Föppl-structure Li$_{2}$O$_{2}$
functional: HSE06
calculated VBM–CBM gap: 4.7 eV
experiment: optical gap = 3.0 eV (powder, 295 K, UV/Vis diffuse reflectance)

ordered In$_{0.25}$Ga$_{0.75}$As (space group P3m1, No. 156)
functional: HSE06
calculated VBM–CBM gap: 0.8 eV
experiment: In0.25Ga0.75As (alloy, F-43m): band gap = 1.18 eV (film, strained on GaAs, optical measurement)

Mn$_{2}$Fe$_{3}$AlS$_{8}$ (space group R$\bar{3}$m, No. 166)
functional: HISS
remark: doubtful
calculated VBM–CBM gap: 1.4 eV

KCr(PO$_{4}$)F (space group Pna2$_{1}$, No. 33)
functional: HSE06
calculated VBM–CBM gap: 4.5 eV

ZrSc2Pt3Pd3In3 (space group Imm2), -1% biaxial strain in the (100) plane
functional: HSE06
calculated VBM–CBM gap: 0.0 eV

Co$_{3}$FePdNi$_{3}$ (space group P4mm, No. 99)
functional: HSE06
calculated VBM–CBM gap: 0.0 eV

B$_{5}$PAs$_{3}$Sb (space group R3m, No. 160)
functional: r²SCAN
calculated VBM–CBM gap: 0.6 eV

SrIrF$_{6}$·2H$_{2}$O (space group P2$_{1}$/c, No. 14)
functional: r²SCAN
calculated VBM–CBM gap: 0.6 eV

Rb$_{3}$LaPm$_{2}$O$_{6}$ (space group C2/m, No. 12)
functional: HSE06
remark: 4f levels left out
calculated VBM–CBM gap: 4.9 eV

Na$_{2}$CdSnSe$_{4}$ (space group I$\bar{4}$, No. 82)
functional: r²SCAN+D3(BJ)
calculated VBM–CBM gap: 1.9 eV

Sr$_{2}$SiTe$_{2}$Se$_{2}$ (space group P2$_{1}$/m, No. 11)
functional: r²SCAN+rVV10
calculated VBM–CBM gap: 1.3 eV

Sn$_{x}$Mn$_{1-x}$S (x = 0.938) (space group Pnma, No. 62), disordered solid solution
functional: HSE06
calculated VBM–CBM gap: 1.2 eV

ordered AgBiSe$_{0.5}$S$_{1.5}$ (space group Imm2, No. 44)
functional: r²SCAN
calculated VBM–CBM gap: 0.3 eV

TiGeO$_{4}$ (space group P$\bar{4}$2$_{1}$m, No. 113)
functional: r²SCAN
calculated VBM–CBM gap: 2.0 eV

C$_{22}$H$_{4}$F$_{10}$N$_{4}$O$_{2}$ (space group P$\bar{1}$, No. 2)
functional: r²SCAN+rVV10
calculated VBM–CBM gap: 2.4 eV

BeZn3S4 (space group P-43m)
functional: PBEsol
calculated VBM–CBM gap: 2.8 eV